{"compound": "trirutile-type lithium hexafluorogermanate", "system": "Ge_Li, growth conditions giving the lowest defect formation energy", "method": "r2SCAN with HSE06 band edges", "remark": "further charges may be stable", "defect formation energy of the +3 charge state for EF at the valence band edge [eV]": -10.48, "defect formation energy of the +2 charge state for EF at the valence band edge [eV]": -6.55, "defect formation energy of the +1 charge state for EF at the valence band edge [eV]": -3.60}
{"compound": "cubic K2TaAlO6", "space_group": "Fm-3m", "system": "-4.5% axial strain in the [001] direction", "method": "DFT-PBEsol", "average volume per atom [Å³ per atom]": 12}
{"compound": "tetragonal Ba2CaAu4Ge3", "space_group": "P-4m2", "method": "DFT-r2SCAN", "mean interband ε″ (800–2500 nm)": 28}
{"compound": "tetragonal Y4Pd15Bi", "space_group": "P4/mmm", "method": "DFT-r2SCAN", "closest Pd–Pd contact distance [Å]": 2.87, "Y–Pd nearest-neighbor distance [Å]": 2.87, "Pd–Bi nearest-neighbor distance [Å]": 2.88}
{"compound": "trigonal Sb2B9N9", "space_group": "P321", "method": "r2SCAN+rVV10", "G [GPa]": 64, "E-modulus [GPa]": 157}
{"compound": "orthorhombic zinc metatitanate", "space_group": "Pnma", "system": "constrained to the CdTiO3 lattice", "method": "GW (G₀W₀@HSE06)", "median energy of optical transitions [eV]": 7.133}
{"compound": "Lu6RuO12", "space_group": "R-3", "method": "DFT-r2SCAN", "mass density [g/cm^3]": 9.31}
{"compound": "monoclinic Ti4CN", "space_group": "P2/m", "method": "DFT-r2SCAN", "mass density [g/cm^3]": 4.71}
{"compound": "Zr3N4", "space_group": "Pnma", "system": "V on Zr's site, site 4c at 0.07 0.25 0.12", "method": "r2SCAN with HSE06 band edges", "(1+/0) donor level above the valence band [eV]": 1.42, "(1+/0) donor level below the conduction band [eV]": 0.57, "(0/1−) acceptor level above the valence band [eV]": 1.67}
{"compound": "rhombohedral lanthanum aluminium oxide", "system": "-4.5% (0001) biaxial strain", "method": "DFT-PBEsol", "lowest optical phonon frequency at Γ (imaginary shown as negative) [cm-1]": -121.3, "⟨ε∞⟩": 4.870, "isotropically averaged refractive index n(λ → ∞)": 2.207, "double refraction (ne − no)": -0.001, "experiment": "unstrained LaAlO3 (R-3c): refractive index = 2 (single crystal, at 611 nm); unstrained LaAlO3 (perovskite, R-3c): electronic permittivity = 4.51 (single crystal, FTIR reflectivity with factorized TO-LO fit)"}
{"compound": "tetragonal CaPd2SiAs", "space_group": "I4mm", "method": "r2SCAN+rVV10", "average volume per atom [Å³ per atom]": 18}
{"compound": "orthorhombic dipotassium chromate(001)", "space_group": "Pnma", "system": "K-terminated, with 2 O beneath", "method": "DFT-r2SCAN", "outward relaxation of surface K atoms relative to the slab center [Å]": -0.17}
{"compound": "monoclinic PbTiAs2O8", "space_group": "C2/m", "system": "+4.5% (010) biaxial strain, out-of-plane dimension fixed", "method": "LC-ωPBE", "calculated minimum direct band gap [eV]": 9.824}
{"compound": "CuNi2TeO6", "space_group": "P1", "method": "r2SCAN+U and HSE06", "optical permittivity ε_opt": 4.48, "vibrational part of the static dielectric constant": 6.12, "n": 2.12, "birefringence δ": 0.079, "optical reflectivity at photon energies below Eg": 0.128, "electronic polarizability [Å³ per formula unit]": 13.5}
{"compound": "tetragonal WPt2In", "space_group": "P4/mmm", "method": "PET-MAD-S 1.6 (machine-learned potential)", "lowest optical phonon frequency at Γ (imaginary shown as negative) [cm-1]": 73.25}
{"compound": "cubic TiMn2", "space_group": "Fd-3m", "system": "without spin polarization", "method": "DFT-r2SCAN", "average volume per atom [Å³ per atom]": 12, "experiment": "TiMn2 (P63/mmc): volume = 13.27 Å³/atom (diffraction)"}
{"compound": "tetragonal InGaSb2(100) [zincblende (110)] on orthorhombic GeS(001)", "method": "r2SCAN+rVV10", "W_sep [J/m²]": 0.34, "minimum interfacial distance [Å]": 2.61, "interfacial dipole energy [eV]": -0.04}
{"compound": "cubic CuSc5Se8", "space_group": "F-43m", "method": "DFT-r2SCAN", "bulk/shear modulus ratio": 3.00, "speed of longitudinal sound waves [km/s]": 4.64, "shear-wave speed cs [km/s]": 2.23, "mean sound velocity vm [km/s]": 2.51, "Debye temperature (ΘD) [K]": 258, "minimum phonon thermal conductivity [W/m-K]": 0.60}
{"compound": "orthorhombic HgCd2S3", "space_group": "Fdd2", "method": "r2SCANh", "calculated Eg^dir [eV]": 1.47, "calculated Eg^SOC [eV]": 1.46, "mass density [g/cm^3]": 5.67, "energy relative to competing phases [meV per atom]": 13}
{"compound": "V-phase Ti4Ni4Si7(312)", "system": "without spin polarization", "method": "DFT-r2SCAN", "vacuum work function [eV]": 4.5}
{"compound": "orthorhombic Pb3SnS4", "space_group": "Amm2", "method": "DFT-HSE06", "calculated band gap [eV]": 1.3}
{"compound": "monoclinic Sc6Ge2P3Se", "space_group": "C2/m", "method": "DFT-r2SCAN", "electric field gradient Vzz at Ge [×10²¹ V/m²]": 9.60, "Ge quadrupolar asymmetry parameter ηQ": 0.33, "modulus of the germanium nuclear quadrupole coupling e²Qq/h [MHz]": 45.5, "highest nuclear quadrupole resonance frequency of germanium [MHz]": 7.52, "electric field gradient Vzz at Se [×10²¹ V/m²]": 2.14, "Se quadrupolar asymmetry parameter ηQ": 0.17}
{"compound": "tetragonal Cr3MnAl2", "space_group": "P4mm", "system": "constrained to the Cr3MnGa2 lattice", "method": "DFT-r2SCAN", "lowest optical phonon frequency at Γ (imaginary shown as negative) [cm-1]": 168.5}
{"compound": "Pt2CuIn", "space_group": "I4/mmm", "method": "DFT-r2SCAN", "ΔHf [eV per atom]": -0.4}